How well do first-principles methods describe B20 CrSi?

### Volume
| source | value | notes |
|---|---|---|
| optB86b-vdW | 11.99 Å³/atom | calculated |
| AM05 | 11.71 Å³/atom | calculated |
| PBE0 | 12.6 Å³/atom | calculated |
| RPBE | 12.38 Å³/atom | calculated |
| MS2 | 12.1 Å³/atom | calculated |
| r2SCAN+D4 | 12.18 Å³/atom | calculated |
| HSE | 11.65 Å³/atom | calculated |
| MACE-MPA-0 (machine-learned potential) | 12.53 Å³/atom | calculated |
| PET-OMat-S (machine-learned potential) | 12.07 Å³/atom | calculated |
| r²SCAN | 12.33 Å³/atom | calculated |
| GGA-PBEsol | 11.76 Å³/atom | calculated |
| PET-OMATPES (a learned potential that was trained on r2SCAN), at its own relaxed structure and not DFT's | 12.11 Å³/atom | calculated |
| GGA-PBE | 12.11 Å³/atom | calculated |
| HSE06+D3 | 12.02 Å³/atom | calculated |
| expt. | 12.33 Å³/atom | diffraction |

### Thermal expansion at 300 K
| source | value | notes |
|---|---|---|
| PET-OMAD-S (machine-learned potential) | 8.703 10⁻⁶/K | calculated |
| GGA-PBEsol | 7.079 10⁻⁶/K | calculated |
| r²SCAN | 9.4 10⁻⁶/K | calculated |
| expt. | 11.3 10⁻⁶/K | cubic |

### Band gap
| source | value | notes |
|---|---|---|
| GGA-PBE | 0.00 eV | calculated |
| SCAN | 0.00 eV | calculated |
| OFR2 | 0.00 eV | calculated |
| HSE | 0.00 eV | calculated |
| r²SCAN | 0.00 eV | calculated |
| GGA-PBEsol | 0.00 eV | calculated |
| LDA | 0.00 eV | calculated |
| AM05 | 0.00 eV | calculated |
| vdW-DF2 | 0.00 eV | calculated |
| PBE+rVV10L | 0.00 eV | calculated |
| MS2 | 0.00 eV | calculated |
| LAK | 0.00 eV | calculated |
| WC | 0.00 eV | calculated |
| HSE12s | 0.00 eV | calculated |
| expt. | 0 eV | metallic, no gap |

### Heat capacity at 300 K
| source | value | notes |
|---|---|---|
| PET-OMAD-S (machine-learned potential) | 42.94 J/(K mol CrSi) | calculated |
| r²SCAN | 43.8 J/(K mol CrSi) | calculated |
| GGA-PBEsol | 43.8 J/(K mol CrSi) | calculated |
| expt. | 10.792 cal/(mol K) | heat capacity, 298 K |
| expt. | 44.88 J/(mol K) | heat capacity, 298.15 K |
| expt. | 45.2 J/(mol K) | heat capacity, B20, 298 K |

### Lattice constant a
| source | value | notes |
|---|---|---|
| rVV10 | 4.607 Å | calculated |
| SCAN | 4.609 Å | calculated |
| HSE | 4.661 Å | calculated |
| PBE+D3 | 4.541 Å | calculated |
| revPBE | 4.617 Å | calculated |
| PBE0 | 4.654 Å | calculated |
| LDA | 4.514 Å | calculated |
| GGA-PBE | 4.593 Å | calculated |
| BLYP | 4.664 Å | calculated |
| vdW-DF-cx | 4.563 Å | calculated |
| revPBE+D3 | 4.513 Å | calculated |
| GGA-PBEsol | 4.548 Å | calculated |
| r2SCANh | 4.639 Å | calculated |
| r²SCAN | 4.558 Å | calculated |
| expt. | 4.62 Å | B20 (FeSi type) |
| expt. | 4.629 Å | B20 (FeSi type), X-ray diffraction |

### Young's modulus
| source | value | notes |
|---|---|---|
| GGA-PBEsol | 336 GPa | calculated |
| GGA-PBE | 291 GPa | calculated |
| PET-OMAD-S (machine-learned potential) | 270.9 GPa | calculated |
| r²SCAN | 274 GPa | calculated |
| expt. | 269.78 GPa | - |

### Formation energy
| source | value | notes |
|---|---|---|
| GGA-PBEsol | -0.366 eV/atom | calculated |
| GGA-PBE | -0.286 eV/atom | calculated |
| optB86b-vdW | -0.264 eV/atom | calculated |
| MACE-MPA-0 (machine-learned potential) | -0.309 eV/atom | calculated |
| RPA@r2SCAN | -0.238 eV/atom | calculated |
| LDA | -0.335 eV/atom | calculated |
| SCAN | -0.165 eV/atom | calculated |
| PET-OMat-S (machine-learned potential) | -0.291 eV/atom | calculated |
| HSE | 0.007 eV/atom | calculated |
| BLYP | -0.016 eV/atom | calculated |
| MS2 | -0.103 eV/atom | calculated |
| r2SCAN+rVV10 | -0.191 eV/atom | calculated |
| r²SCAN | -0.168 eV/atom | calculated |
| PBE0 | 0.004 eV/atom | calculated |
| expt. | -60.4 kJ/mol, or -0.313 eV/atom | formation enthalpy, 298 K |

### Density
| source | value | notes |
|---|---|---|
| GGA-PBE | 5.49 g/cm³ | calculated |
| GGA-PBEsol | 5.65 g/cm³ | calculated |
| r²SCAN | 5.39 g/cm³ | calculated |
| r2SCANh | 5.33 g/cm³ | calculated |
| expt. | 5.43 g/cm³ | pycnometry |

### Entropy at 300 K
| source | value | notes |
|---|---|---|
| GGA-PBEsol | 42.12 J/(K mol CrSi) | calculated |
| PET-OMAD-S (machine-learned potential) | 42.82 J/(K mol CrSi) | calculated |
| r²SCAN | 42.78 J/(K mol CrSi) | calculated |
| expt. | 42.28 J/(mol K) | standard entropy, 298.15 K |